DFT results

Sr8Ni8O23 in Pm, pH: 14
functional: a Pourbaix diagram (r2SCAN+U, with tabulated energies of ions and oxides)
driving force to decompose in water at pH 14 and 1.6 V: 0.08 eV per atom
share of its atoms other than O and H that dissolve or leave as gas at pH 14 and 1.6 V: 50 %
volume of the solids with oxygen that it turns into at pH 14 and 1.6 V, over its own: 0.5